DFT results

Q: What does r2SCAN+rVV10 give for Ag1 F10 P1 Xe2 (#140)?
A: The vib. entropy (50 K) is 76 J/(mol K), the vib. entropy (100 K) is 172 J/(mol K), the vib. entropy (200 K) is 312 J/(mol K), the vib. entropy (298 K) is 417 J/(mol K), the vib. entropy (600 K) is 633 J/(mol K) and the vib. entropy (1000 K) is 804 J/(mol K).

Task: estimate the r2SCAN meta-GGA result for O9 Si3 Sr1 Zr1 (#188).
Answer: vib. entropy (50 K) 17 J/(mol K), vib. entropy (100 K) 59 J/(mol K), vib. entropy (200 K) 153 J/(mol K), vib. entropy (298 K) 234 J/(mol K), vib. entropy (600 K) 423 J/(mol K) and vib. entropy (1000 K) 585 J/(mol K)

Task: estimate the r2SCAN meta-GGA result for tetragonal CaWO4.
Answer: vib. entropy (50 K) 10.2 J/(mol K), vib. entropy (100 K) 34.8 J/(mol K), vib. entropy (200 K) 85.2 J/(mol K), vib. entropy (298 K) 126.0 J/(mol K), vib. entropy (600 K) 214.2 J/(mol K) and vib. entropy (1000 K) 286.2 J/(mol K)
Experiment gives CaWO4 (I41/a) a standard entropy of 126.4 J/(mol K) (298.15 K, evaluated compilation).

Task: estimate the r2SCAN meta-GGA result for Cu1 O4 Se1 (#11).
Answer: vib. entropy (50 K) 9.0 J/(mol K), vib. entropy (100 K) 32.4 J/(mol K), vib. entropy (200 K) 80.4 J/(mol K), vib. entropy (298 K) 120.0 J/(mol K), vib. entropy (600 K) 207.0 J/(mol K) and vib. entropy (1000 K) 279.0 J/(mol K)

Q: What does r2SCAN meta-GGA give for Ag3 La1 P2 S8 (#15)?
A: The vib. entropy (50 K) is 78 J/(mol K), the vib. entropy (100 K) is 185 J/(mol K), the vib. entropy (200 K) is 350 J/(mol K), the vib. entropy (298 K) is 466 J/(mol K), the vib. entropy (600 K) is 694 J/(mol K) and the vib. entropy (1000 K) is 869 J/(mol K).

Task: estimate the r2SCAN meta-GGA result for Al5 Bi3 S12 (#230).
Answer: vib. entropy (50 K) 76 J/(mol K), vib. entropy (100 K) 194 J/(mol K), vib. entropy (200 K) 416 J/(mol K), vib. entropy (298 K) 584 J/(mol K), vib. entropy (600 K) 910 J/(mol K) and vib. entropy (1000 K) 1160 J/(mol K)

Q: What does r2SCAN+rVV10 give for Br4 Cs1 Rb1 Zn1 (#11)?
A: The vib. entropy (50 K) is 93.1 J/(mol K), the vib. entropy (100 K) is 183.4 J/(mol K), the vib. entropy (200 K) is 292.6 J/(mol K), the vib. entropy (298 K) is 359.8 J/(mol K), the vib. entropy (600 K) is 480.9 J/(mol K) and the vib. entropy (1000 K) is 569.8 J/(mol K).

Q: What does r2SCAN+rVV10 give for As1 Au1 Sr2 (#225)?
A: The vib. entropy (50 K) is 37.6 J/(mol K), the vib. entropy (100 K) is 87.6 J/(mol K), the vib. entropy (200 K) is 150.8 J/(mol K), the vib. entropy (298 K) is 189.6 J/(mol K), the vib. entropy (600 K) is 258.8 J/(mol K) and the vib. entropy (1000 K) is 309.6 J/(mol K).

Task: estimate the r2SCAN+rVV10 result for Bi2 Se3 (#164).
Answer: vib. entropy (50 K) 42.5 J/(mol K), vib. entropy (100 K) 101.5 J/(mol K), vib. entropy (200 K) 179.0 J/(mol K), vib. entropy (298 K) 227.0 J/(mol K), vib. entropy (600 K) 313.0 J/(mol K) and vib. entropy (1000 K) 376.5 J/(mol K)
In the lab, Bi2 Se3 (R-3m) shows a standard entropy of 245.1 J/(mol K) (polycrystal, 298 K, EMF of concentration cells).

Task: estimate the r2SCAN meta-GGA result for Fe1 Ni1 Sb2 Ti2 (#160).
Answer: vib. entropy (50 K) 9.0 J/(mol K), vib. entropy (100 K) 43.2 J/(mol K), vib. entropy (200 K) 114.0 J/(mol K), vib. entropy (298 K) 166.2 J/(mol K), vib. entropy (600 K) 265.8 J/(mol K) and vib. entropy (1000 K) 340.8 J/(mol K)

Q: What does r2SCAN meta-GGA give for Ca3 Cu2 O5 (#71)?
A: The vib. entropy (50 K) is 8 J/(mol K), the vib. entropy (100 K) is 43 J/(mol K), the vib. entropy (200 K) is 134 J/(mol K), the vib. entropy (298 K) is 210 J/(mol K), the vib. entropy (600 K) is 367 J/(mol K) and the vib. entropy (1000 K) is 491 J/(mol K).

Task: estimate the r2SCAN+rVV10 result for Mg3 Se4 Zn1 (#215).
Answer: vib. entropy (50 K) 34.4 J/(mol K), vib. entropy (100 K) 94.4 J/(mol K), vib. entropy (200 K) 194.4 J/(mol K), vib. entropy (298 K) 265.6 J/(mol K), vib. entropy (600 K) 399.2 J/(mol K) and vib. entropy (1000 K) 500.0 J/(mol K)